DFT results

Compound, Space group, System, Method, Mean atomic volume [Å³ per atom], experiment
Zr₃As₂, Pnma, -, r2SCAN meta-GGA, 20.2, -
chalcopyrite CdSnSb₂, -, ε_biax = -1.2% in the (100) plane, DFT (PBEsol), 33.9, -
TcPdAs₆, Pn-3, -, revTPSS, 19.7, -
ordered Hf₀.₅Zr₀.₅Au, P4mm, -, WC, 19.3, -
HfBr₂F₂, P4/mmm, -, HSE06+D3, 29.6, -
WMo2O8, P-3m1, -, r2SCAN meta-GGA, 15.7, -
Cs₂CaTeS, Ima2, -, OFR2, 42.3, -
Al₃PAs₂, I-4m2, ε_biax = +0.8% in the (110) plane, DFT (PBEsol), 22.2, -
Mo₃Se₄Te₂, Cm, -, vdW-DF2, 25.4, -
ZrTi₅O₃, P31m, -, DFT (PBEsol), 12.6, -
PbMgAl₂Mo₃O₁₁, P6₃mc, -, r2SCAN meta-GGA, 11.0, -
C₁₆H₁₂S₂, P2₁, -, HSE06+D3, 10.6, "volume = 10.77 Å³/atom (300 K, diffraction)"
Cu₅GeP, P4/mmm, -, r2SCAN meta-GGA, 12.8, -
La3Pd2B2N3, I4/mmm, -, r2SCAN meta-GGA, 15.3, -
Y₃Ag₄Al₄, Immm, -, r2SCAN meta-GGA, 20.7, -
TaRu₆Ga₅, Cmmm, -, r2SCAN meta-GGA, 13.8, -
Ag₂CuI₃, Cmc2₁, -, r2SCAN+rVV10, 31.7, -
Ni14GeSi, P4/mmm, -, r2SCAN meta-GGA, 10.7, -
La₂Mg₂Te₅, P-4m2, -, r2SCAN+rVV10, 34.6, -
LiHg₂TlSe₂S₂, C2, -, r2SCAN meta-GGA, 26.6, -
Sm₃MgAlS₇, P6₃, -, r2SCAN meta-GGA, 21.7, -
Ti₄Cr₃C₂N₅, R3m, -, DFT (PBEsol), 9.0, -
Ca2NI, R-3m, -, r2SCAN+rVV10, 22.4, -
Nb₂Al₃, Fdd2, -, DFT (PBEsol), 16.1, -